DFT results

Y3ScGeBiTe2 (Pm) | PET-OMat-S (machine-learned potential) | volume: 28.3 A^3/atom
Li2WPd9 (P4/mmm) | r2SCAN | volume: 14.6 A^3/atom
Mg2As2O5 (P-1) | r2SCAN | volume: 13.1 A^3/atom
CsTlSe (C2/m) | rMS-RPBEl | volume: 45.9 A^3/atom
Be15FeO16 (Cm) | r²SCAN+U | volume: 7.2 A^3/atom
strontium hexaaluminate (P63mc) | r2SCAN | volume: 9.2 A^3/atom
CdAs2S4 (R-3m) | PET-MAD-S 1.6+D3(BJ) (machine-learned potential) | volume: 20.3 A^3/atom
Sr3Rh4Ga2 (C2/m) | r2SCAN | volume: 22.2 A^3/atom
Ga2HfTaN5 (Cm) | r2SCAN | volume: 12.4 A^3/atom
TiW (Pm-3m) | r2SCAN | volume: 15.9 A^3/atom
cesium cyanide (Pmmn) | PBEsol | volume: 30.2 A^3/atom
SnCdSe2 (P4/mmm) | PET-OMAD-S (machine-learned potential) | volume: 24.1 A^3/atom
ZnAl2SnBi4 (I-42m) | HSE06 | volume: 33.4 A^3/atom
2H-aluminum phosphide | GFN1-xTB (tight binding) | volume: 21.5 A^3/atom
Cd3ZnTe4 (P-43m) | SCAN | volume: 32.7 A^3/atom
K2NiP2 (Cmcm) | r²SCANh | volume: 24.4 A^3/atom; vs experimental value: volume = 24.76 Å³/atom (diffraction)